Calculated properties

| compound | space group | system | measured | functional | remark | result |
|---|---|---|---|---|---|---|
| ordered Al$_2$SnTe$_{0.5}$S$_{0.5}$ | I$\bar{4}$, tetragonal | - | - | DFT-PBEsol | - | calculated direct gap E$_g$,dir 0.791 eV |
| RbLaTeSe | R3m | - | - | r2SCAN+rVV10 | - | nearest-neighbour La–Se distance 3.05 Å; nearest-neighbour La–Te distance 3.23 Å; nearest-neighbour Rb–Se distance 3.51 Å |
| PbZrO3 | Amm2 | Pb 4f core level, reference: lead, in space group 225 | - | DFT-r2SCAN | - | binding energy E$_B$ (E$_{VBM}$ = 0) 136.65 eV; core-level binding energy shift -0.25 eV; initial-state contribution to the core-level shift -1.79 eV; screening correction to the initial-state core-level shift 1.54 eV |
| Sb3 Y1 | Pmm2, orthorhombic | - | - | r2SCAN+rVV10 | - | density 6.26 g cm⁻³ |
| La3V4O12 | P42/mmc | double counting: following, bands: r2scan, kelvin: 600 | - | r2SCAN+DMFT at 600 K | - | minimum of the magnetic-ion character at the VBM and at the CBM (DMFT, 0 if gapless or if the gap is set by a wide band) 0.00 % |
| In$_2$O$_3$ (100)/BaS (100) | - | - | - | r2SCAN+rVV10 | - | shortest film–substrate distance 2.45 Å |
| Ca6Ag5Sn | Immm | 119Sn Mössbauer spectrum | - | DFT-r2SCAN | - | Sn isomer shift relative to CaSnO$_3$ or SnO$_2$ 1.99 mm/s; quadrupole splitting (QS) at the Sn site 0.60 mm/s; main component V$_{zz}$ of the EFG tensor at Sn -7.09 ×10²¹ V/m²; (V$_{xx}$ − V$_{yy}$)/V$_{zz}$ at the Sn site 0.38 |
| Hf1 Na1 Nb1 O6 Sr1 | P4/nmm, tetragonal | - | - | DFT-HSE06 | - | energy relative to the F$\bar{4}$3m ordering 23.50 meV per atom |
| Au1 Pt1 Ti1 | P4/nmm, tetragonal | - | - | DFT-r2SCAN | metallic, and in good metals electrons carry most of the heat | Pugh's ductility index (B/G) 3.06; longitudinal speed of sound 4.27 km/s; transverse wave speed c$_T$ 2.04 km/s; v$_m$ 2.29 km/s; Debye temperature 270 K; minimum lattice contribution to the thermal conductivity 0.73 W/(m·K) |
| Er1 Nd1 Rb2 Te4 | P2/m, monoclinic | - | - | r2SCAN+rVV10 shifted to the HSE06 gap | 4f levels left out | calculated onset–gap separation (E$_{onset}$ − E$_{gap}$) 0.74 eV; photon energy hν at the 10 per micron onset of direct absorption 2.82 eV; direct absorption coefficient at 589 nm 0.14 per μm; ideal solar cell efficiency for a 0.5 μm thick absorber with direct absorption only 10.4 % |
| Ge2 Sn5 Sr4 | P2/m, monoclinic | - | - | DFT-r2SCAN | - | interband contribution to ε$_2$ at 0.5 eV 54; interband contribution to ε$_2$ at 0.75 eV 42; interband contribution to ε$_2$ at 1 eV 29; interband contribution to ε$_2$ at 1.25 eV 27; interband contribution to ε$_2$ at 1.5 eV 19; interband contribution to ε$_2$ at 2 eV 15 |
| NaRuO2 | C2/m | - | - | DFT-HSE06 | - | calculated energy band gap 1.0 eV |
| PdSb$_2$ (100)/KH (100) | - | - | - | r2SCAN+rVV10 | this method failed a lab check: work of separation | work of separation 0.260 J/m^2 |
| Li1 Na1 Np1 O4 | Imma, orthorhombic | - | - | r2SCAN+U | - | volume 13 Å³ per atom |
| Cu1 Ir1 N1 Sr2 | P4/mmm, tetragonal | - | - | DFT-r2SCAN | - | formation enthalpy -0.4 eV atom⁻¹ |
| In1 Rb1 Se1 | Cmcm, orthorhombic | -1% uniaxial strain along [010] | - | DFT-r2SCAN | doubtful: differences from other cells or methods may come from unequal k-meshes, smearings or other settings | lowest optical-branch frequency at the BZ center (negative for an imaginary mode) 42.77 cm⁻¹ |
| Mg2SnS4 | Pnma | Sn on S's site, site 8d at 0.17 0.5 0.24 | - | DD-RSH-CAM | - | donor level (+/0) above E$_v$ 2.50 eV; donor level (+/0) below E$_c$ 1.38 eV |
| Ga1 S5 Sb1 Sr2 | Cmc2$_1$, orthorhombic | - | - | DFT-r2SCAN | - | convex hull distance ΔE$_{hull}$ 31 meV per atom; cohesion energy 4.07 eV atom⁻¹; density 4.02 g cm⁻³; formation energy E$_f$ calculated with spin–orbit coupling (SOC) -1.428 eV atom⁻¹ |
| χ-WCo$_3$ | - | +1.5% biaxial strain in the (10-10) plane | unstrained WCo3 (P63/mmc): volume 11.69 Å³/atom (diffraction) | EAM (force field) | - | volume 12 Å³ per atom |
| Cu3 Ge1 S4 | Pmn2$_1$, orthorhombic | - | - | DFT-r2SCAN | - | Cu 3d orbital occupancy per atom 9.6; centre of gravity of the occupied Cu 3d states with respect to the Fermi energy -2.12 eV; Ge 4s orbital occupancy per atom 1.3; centre of gravity of the occupied Ge 4s states with respect to the Fermi energy -10.50 eV; Ge 4p orbital occupancy per atom 2.2; S 3p orbital occupancy per atom 4.8 |
| Ce2 Ir3 Si5 | Ibam, orthorhombic | - | - | DFT-r2SCAN | - | shear modulus 87.9 GPa; E 223 GPa; Poisson coefficient 0.27; density 9.73 g cm⁻³; bulk modulus 159 GPa; universal anisotropy 0.13 |
| In5 Mn1 Yb1 | P4/mmm, tetragonal | - | - | DFT-HSE06 | 4f moments left out | net magnetic moment μ 0.5 μB/atom |
| Cl6 Hg3 Np1 Se2 | C2/m, monoclinic | - | - | r2SCAN+rVV10 shifted to the HSE06 gap | - | photon energy hν at the 1 per micron onset of direct absorption 3.18 eV; calculated onset–gap separation (E$_{onset}$ − E$_{gap}$) 0.43 eV; photon energy hν at the 10 per micron onset of direct absorption 3.96 eV; direct absorption coefficient at 589 nm 0.00 per μm; ideal solar cell efficiency for a 0.5 μm thick absorber with direct absorption only 1.8 % |
| Pd2In3 | P-3m1 | +2% uniaxial strain along [11-20], other dimensions held | - | DFT-r2SCAN | - | lowest optical-branch frequency at the BZ center (negative for an imaginary mode) 86.23 cm⁻¹ |